First-principles data

Within PET-OMat-S (machine-learned potential), delta-AuSn [P63/mmc] (+2.4% biaxial strain in the (0001) plane) is found to have a wavenumber of the lowest-lying optical phonon at the Brillouin zone centre (negative if imaginary) of 35.16 1/cm. Within r²SCAN+U shifted to the HSE06 gap, Ba3Ti2VO9 [C2/m] is found to have a computed E_onset − Eg of 1.15 eV, an absorption threshold for vertical transitions at α = 10 μm⁻¹ of 3.70 eV, an α at 589 nm (direct transitions only) of 0.00 per μm and a photovoltaic efficiency limit of a 0.5 μm film from direct optical transitions of 1.2 %. Sc₆ReO₁₂ [R3̄] was studied in r²SCAN+rVV10, where its formation energy per atom equals -3.47 eV per atom. Within DFT-PBEsol, the V_Mo⁰ defect (site 2 of 3) in Zr₂TiMo₃N₆ [P312] (36-atom supercell, referenced to the pure elements) is found to have a formation energy E_f of 3.25 eV. Within HSE06 with spin–orbit coupling, electrons in ZnIn2Te4 [I-4] is found to have a thermoelectric power at room temperature and a carrier density of 1e+18 cm⁻³ of -261 μV/K, a thermoelectric power at room temperature and a carrier density of 1e+19 cm⁻³ of -129 μV/K, a thermoelectric power at room temperature and a carrier density of 1e+20 cm⁻³ of -83 μV/K and a thermoelectric power at room temperature and a carrier density of 1e+21 cm⁻³ of -41 μV/K. CaGdAlO4 [I4mm] was studied in DFT-r2SCAN, where its m*_DOS (electrons) equals 0.86 m₀, its effective conduction band density of states (300 K) equals 2e+19 cm⁻³, its E(next same-spin CB) − E(lowest CB) equals 0.52 eV, its hole eff. mass equals 1.3 m₀, its hole density-of-states effective mass equals 3.3 m₀ and its effective density of states in the valence band at room temperature equals 1.5e+20 cm⁻³. TaNb₅P₆ [Amm2] (-2% isotropic strain within the (100) plane) was studied in DFT (LDA), where its V/N equals 15.0 A^3/atom. Au₆As₂O₆SeS [R3] was studied in DFT-PBEsol (remark: doubtful), where its effective mass of electrons equals 0.76 m₀. Within r²SCAN with spin–orbit coupling, electron transport in anti-K2NiF4-type Ca₄Bi₂O (remark: The undoped crystal's own electrons and holes change the coefficient by 10 μV/K or more up to 10¹⁸ per cm³ at 900 K, and the second set's often at heavier doping and lower temperature too. Those values hang on the gap, and on giving electrons and holes the same relaxation time. r2SCAN usually makes a gap too narrow. HSE06 gives these bands a gap of 0.87 eV) is found to have a thermoelectric power at 600 K and a carrier density of 1e+18 cm⁻³ of -440 μV/K, a thermoelectric power at 600 K and a carrier density of 1e+19 cm⁻³ of -251 μV/K and a thermoelectric power at 600 K and a carrier density of 1e+20 cm⁻³ of -106 μV/K. Recoil-free γ-ray resonance absorption by iridium-193 in MgTiIr₂ [P4/mmm] was studied in DFT-r2SCAN, where its δIS (Ir, rel. to Ir metal) equals 0.61 mm/s. Within DFT-r2SCAN, Heusler CeAg₂In is found to have a V/N of 22.7 A^3/atom. Measurements on it find a volume of 22.45 Å³/atom (diffraction). Y₆AuTe₂ [Pnma] was studied in r²SCAN+rVV10, where its d ln M/d ln V equals 2.60 and its B equals 62.9 GPa. CaIn2Ga [P4/mmm] was studied in DFT-r2SCAN, where its principal EFG component Vzz at the Ca site equals 0.33 ×10²¹ V/m², its Ca-site field-gradient asymmetry parameter equals 0.00, its absolute value of the nuclear quadrupole coupling constant of calcium equals 0.330 MHz, its highest NQR transition frequency for Ca equals 0.071 MHz, its principal EFG component Vzz at the In site equals 5.92 ×10²¹ V/m² and its In-site field-gradient asymmetry parameter equals 0.49. Cu2AuGeSe4 [I-42m] was studied in DFT-r2SCAN, where its plasma frequency ωp equals 2.68 eV, its √⟨v_F²⟩ equals 3.12 ×10⁵ m/s, its ρλ equals 23.3 ×10⁻¹⁶ Ω m², its ħω_p,min equals 2.57 eV, its largest principal plasma frequency equals 2.74 eV and its best-axis ρλ equals 22.2 ×10⁻¹⁶ Ω m². Within r²SCAN+rVV10, LaSCl [P4/nmm] is found to have a mn* parallel to the (001) plane of 1.2 m₀ and an electron effective mass along c of 4.1 m₀. Within r²SCAN with spin–orbit coupling, HfCo₈Zn₃ [P3m1] is found to have a Hf orbital moment for magnetization along the c axis of -0.024 μB and a Hf orbital moment for magnetization along the a axis of -0.021 μB. cubic PbS (110) on top of orthorhombic YAlO₃ (100) was studied in r²SCAN+rVV10 with HSE06 band edges, where its valence-band offset (film minus the substrate) equals 3.23 eV. CaLaZn₄ [F4̄3m] was studied in DFT-r2SCAN, where its reflectivity at 450 nm equals 67 %, its reflectivity at 550 nm equals 72 %, its reflectivity at 633 nm equals 65 % and its reflectivity at 650 nm equals 67 %. BiCd4O(BO3)3 [Cm] was studied in DFT-r2SCAN, where its B 2p orbital occupancy per atom equals 1.1, its barycentre of the filled part of the B 2p band referenced to the valence band edge Ev equals -4.96 eV, its O 2p orbital occupancy per atom equals 5.1 and its barycentre of the filled part of the O 2p band referenced to the valence band edge Ev equals -3.26 eV. the interface of Na₀.₅Ag₀.₅Ta₀.₇₅Nb₀.₂₅O₃ with LaAlO₃, coherently strained to (001)-oriented Na₀.₅Ag₀.₅Ta₀.₇₅Nb₀.₂₅O₃ was studied in a dielectric-dependent hybrid with spin–orbit coupling, where its valence-band offset (first layer minus the second layer) equals 0.448 eV, its computed bandgap of the first layer equals 3.134 eV and its computed bandgap of the second layer equals 5.332 eV. usovite (Ba₂CaMgAl₂F₁₄) was studied in DFT-r2SCAN, where its incompressibility equals 73 GPa. Within DFT-HSE06, K₂PuAl₂Sb₄ [C2/m] is found to have a computed energy band gap of 0.00 eV. AcHICl [R3m] was studied in r²SCAN+rVV10, where its energy per unit area required to peel a layer from the bulk equals 12.0 meV Å⁻², its energy of exfoliation equals 48 meV per atom and its vacuum potential jump across the isolated layer equals 0.27 eV. InV₃O₉ [C2/c] was studied in DFT-r2SCAN, where its splitting of the top two valence bands equals 0.00 eV.